Computed values

BaO₆PoTi (space group #149) was studied in HSE06, where its computed Eg (direct) equals 2.93 eV, its mass density equals 5.70 g/cm^3 and its signed distance to the hull of all other phases (positive above) equals 55 meV/atom.
Experiment gives LaSeF (P63/mmc) a band gap of 2.81 eV (powder, diffuse reflectance). Within HSE06, LaSeF (space group P63/mmc) is found to have a computed Eg (direct) of 2.63 eV.
AgCoS₂ (space group #160) was studied in r2SCAN+rVV10, where its computed Eg (direct) equals 1.00 eV.
Within HSE06, F₆PbSi (space group #166) is found to have a computed Eg (direct) of 7.96 eV.